Calculated properties

Li2MgSbS4 (Imma)
functional: HSE
calculated E_gap with SO coupling: 0.00 eV

CsYbAlTe3 (Cmcm)
functional: r2SCAN+rVV10
calculated E_gap with SO coupling: 0.00 eV

W2Cu3Ga8 (I-43d)
functional: r²SCAN
calculated E_gap with SO coupling: 0.00 eV

NiAuO2 (R-3m)
functional: r2SCAN+U
calculated E_gap with SO coupling: 0.00 eV

Au4BiSb3 (Pm-3m)
functional: r²SCAN
calculated E_gap with SO coupling: 0.00 eV

In0.75Ga0.25Se (P63/mmc), random alloy
functional: HSE
calculated E_gap with SO coupling: 1.31 eV
calculated bandgap bowing coefficient b: 0.23 eV

Y2Pt3Al (P63/mmc)
functional: r²SCAN
calculated E_gap with SO coupling: 0.00 eV

Os2Al3 (I4/mmm)
functional: r²SCAN
calculated E_gap with SO coupling: 0.00 eV

Ca2TiIr3Ge4 (P-4m2)
functional: r²SCAN
calculated E_gap with SO coupling: 0.00 eV

LaAuTe (P4/nmm)
functional: HSE
calculated E_gap with SO coupling: 0.00 eV

BaCuBiSb (P4/nmm)
functional: r2SCAN+rVV10
calculated E_gap with SO coupling: 0.00 eV

TaNbMoRh (P4mm)
functional: r²SCAN
calculated E_gap with SO coupling: 0.00 eV

SrTe3 (P4/mmm)
functional: HSE
calculated E_gap with SO coupling: 0.00 eV

AlSb0.255As0.745 (F-43m), random alloy
functional: HSE
calculated E_gap with SO coupling: 1.75 eV
calculated smallest valence-to-conduction band separation at the same k-point: 2.31 eV
calculated bandgap bowing coefficient b: 0.93 eV

Mg7Cd8SnSi16P32 (P-4)
functional: r2SCANh
calculated E_gap with SO coupling: 0.41 eV
ρ: 3.23 g/cm³
energy relative to competing phases: 25 meV per atom

ZnSn0.125Ge0.875As2 (I-42d), random-alloy phase
functional: HSE
calculated E_gap with SO coupling: 0.95 eV
calculated bandgap bowing coefficient b: 0.45 eV

Ta14AuS2 (R-3)
functional: r²SCAN
calculated E_gap with SO coupling: 0.00 eV

Y3Mg3PtCuZn (P-6)
functional: r²SCAN
calculated E_gap with SO coupling: 0.00 eV

Fe6PdPt (Cmmm)
functional: r²SCAN
calculated E_gap with SO coupling: 0.00 eV

Sr4Hf3SnO12 (P-1)
functional: r²SCAN
calculated E_gap with SO coupling: 4.93 eV

Ca2Pt3GaGe4 (P-4m2)
functional: r²SCAN
calculated E_gap with SO coupling: 0.00 eV

plutonium arsenide (PuAs) (Pm-3m)
functional: r²SCAN
calculated E_gap with SO coupling: 0.00 eV

Sr2Pt3ZnAs4 (P-4m2)
functional: HSE
calculated E_gap with SO coupling: 0.00 eV

SnS0.1Se0.9 (Pnma), random-alloy phase
functional: HSE
calculated E_gap with SO coupling: 1.05 eV
calculated smallest valence-to-conduction band separation at the same k-point: 1.32 eV
calculated bandgap bowing coefficient b: -0.12 eV
expt.: undoped SnS0.1Se0.9 (alloy, orthorhombic layered, Pnma): band gap 0.86 eV (diffuse reflectance UV-Vis spectroscopy)